amorphous hafnium lanthanum aluminum lutetium oxynitride (La/(Hf+La+Al+Lu) = 0.27, Al/(Hf+La+Al+Lu) = 0.2, Lu/(Hf+La+Al+Lu) = 0.17, N/(N+O) = 0.11) by r2SCAN+rVV10 (remark: a learned potential made the glass) → material density 7.426 g/cc, modulus of elasticity 124.167 GPa, mean cationic coordination number ⟨CN⟩ 5.923, average bond distance 2.216 Å, formation energy E_f -3.405 eV per atom
InGaSTe (P-3m1, trigonal), freestanding sheet, 2 ML by MACE-MPA-0+D3(BJ) (machine-learned potential) → cleavage energy Ecl 0.43 J/m2
K2Sn(OH)6 (potassium hexahydroxostannate) (R-3, rhombohedral) by HSE → theoretical minimum direct band gap 5.73 eV, theoretical band gap in the presence of spin-orbit coupling 5.72 eV, theoretical smallest same-k valence-to-conduction gap with SOC 5.72 eV
RuSi4P4 (P1, triclinic) by HSE → theoretical VBM–CBM gap 2.24 eV; vs experiment: band gap 1.9 eV (powder, diffuse reflectance)
Y3AuAl3Si2 (yttrium gold aluminum silicide) (P-62m, hexagonal) by HSEsol → density of states within about 0.2 eV of the Fermi energy 0.412 states/eV per atom
intermetallic Hf6CoBi2 (P-62m, hexagonal) by PBEsol + SOC → ωp (E ∥ a) 1.7 eV, ħω_p,c 5.0 eV
LiCl·H2O (Cmcm, orthorhombic), Cl on the O site (ClO) by HSE → (+1/-1) thermodynamic transition level above the valence band edge 3.39 eV, (+1/-1) thermodynamic transition level below the conduction band edge 3.56 eV
Ba3YPtRuO9 (C2/m) by r²SCAN → E_above_hull 8 meV per atom, cohesive energy of the solid 5.59 eV per atom, D_calc 7.04 g/cc, heat of formation with spin-orbit effects included -2.412 eV per atom
4H-silicon carbide, Ge-Mg pair (GeSi–MgSi) by HSE → (+1/0) thermodynamic transition level above the valence band edge 0.33 eV, (+1/0) thermodynamic transition level below the conduction band edge 2.81 eV, (0/-1) thermodynamic transition level above the valence band edge 0.68 eV, (0/-1) thermodynamic transition level below the conduction band edge 2.46 eV, (-1/-2) thermodynamic transition level above the valence band edge 1.21 eV, (-1/-2) thermodynamic transition level below the conduction band edge 1.93 eV
intermetallic YLaAgCu (F-43m, cubic) by GGA-PBEsol → volume per atom 23.4 Å³ per atom
CaLa2GeN (P4/mmm, tetragonal), at the lattice parameters of CaLa2SnN by WC → theoretical VBM–CBM gap 0.00 eV
Mo2C (P-31m) by r²SCAN → λ 1.03, percentage of the electron-phonon coupling constant λ from the three lowest branches 24 %, critical temperature for superconductivity 15 K, superconducting Tc from anisotropic theory 15 K, superconducting transition temperature from the McMillan formula 16 K, superconducting transition temperature from the Allen–Dynes formula 17 K; vs experiment: Mo2C (Pbcn): electron–phonon coupling constant 0.51 (polycrystal, by McMillan's formula, inverted McMillan formula); Mo2C (phase not stated): superconducting temperature 2.78 K (possibly carbon-deficient)
Mg4(CN2)N2 (Pnma, orthorhombic) by r²SCAN → E_above_hull 77 meV per atom, cohesive energy of the solid 4.51 eV per atom, D_calc 2.74 g/cc
Sr2In2O5 (strontium indium oxide) (C2/m, monoclinic), In-site Mn (MnIn), at the chemical potential limit most favorable to the defect by r2SCAN with HSE06 band edges (remark: further charges may be stable) → E_form at the VBM (q = +2) -1.70 eV
ZrFeP (Pnma) by GGA-PBEsol → formation energy per atom -1.19 eV per atom
CsAt2F (P4/mmm, tetragonal) by r2SCAN+rVV10 → mean Bader atomic volume of cesium 37.2 Å³, mean Bader atomic volume of astatine 50.2 Å³, mean Bader atomic volume of fluorine 15.7 Å³
Tl2HgSiSe4 (I-42m, tetragonal) by r2SCAN + SOC (remark: The undoped crystal's own electrons and holes change the coefficient by 10 μV/K or more up to 10¹⁸ per cm³ at 900 K, and the second set's often at heavier doping and lower temperature too. Those values hang on the gap, and on giving electrons and holes the same relaxation time. r2SCAN usually makes a gap too narrow. HSE06 gives these bands a gap of 1.10 eV) → undoped electrical conductivity over relaxation time at 600 K 0.00076 ×10¹⁸ per Ω m s, undoped electrical conductivity over relaxation time at 900 K 0.026 ×10¹⁸ per Ω m s
Sr3WO6 (tristrontium tungstate) (P2_1/c, monoclinic), O-site F (FO), site multiplicity 4, Wyckoff letter e, coordinates 0.27 0.74 0.44 by r2SCAN with HSE06 band edges (remark: further charges may be stable) → E_ZPL (hole capture, initial charge 0) 3.74 eV, relaxation energy for hole capture in charge state 0 0.97 eV, mean phonon energy Eph for capture of a hole by the 0 charge state 81 meV, lower-bound Huang-Rhys factor for capture of a hole by the defect with charge 0 12.0, classical barrier for nonradiative hole capture in charge state 0 1.98 eV, emission peak energy for radiative hole capture in charge state 0 2.77 eV
Ba2GaTaO6 (barium gallium tantalum oxide) (Fm-3m, cubic) by r²SCAN → D_calc 7.86 g/cc, E_compound − E_competing phases -16 meV per atom, cohesive energy of the solid 6.18 eV per atom
Ba4BiCl5 (barium bismuth chloride) (Immm, orthorhombic) by r2SCAN+D3(BJ)-ATM → lowest q = 0 optical phonon frequency ν_opt (minus sign if imaginary) 35.10 cm-1, mean electronic dielectric constant ε∞ 3.916, directionally averaged long-wavelength refractive index 1.979
In0.375Al0.125Ga0.5P/Al0.6875Ga0.3125As on GaAs(001) by HSE06 + SOC → conduction-band offset (Al0.6875Ga0.3125As minus In0.375Al0.125Ga0.5P) -0.005 eV, valence-band offset (In0.375Al0.125Ga0.5P minus Al0.6875Ga0.3125As) -0.145 eV, theoretical band gap Eg of In0.375Al0.125Ga0.5P 2.104 eV, theoretical band gap Eg of Al0.6875Ga0.3125As 1.954 eV
intermetallic La2AgAuZn4 (Amm2, orthorhombic) by r²SCAN → mean Bader atomic volume of lanthanum 22.5 Å³, mean Bader atomic volume of silver 22.8 Å³, mean Bader atomic volume of gold 25.9 Å³, mean Bader atomic volume of zinc 17.9 Å³
Zn3BeAlAsS4 (P1, triclinic), S-site P (PS) by the study of a defect (r2SCAN, against HSE06's band edges, with one trapped carrier's self-interaction removed) → formation energy of the defect with the Fermi level at mid-gap, under growth conditions that favour it 0.24 eV
SrCuZn (C2/m) by r²SCAN → ratio of absorption cross-section to particle volume for a small sphere suspended in water at wavelengths of 400 to 700 nm 30 μm²/μm³, ratio of absorption cross-section to particle volume for a small sphere suspended in water at wavelengths of 700 to 1350 nm 4.9 μm²/μm³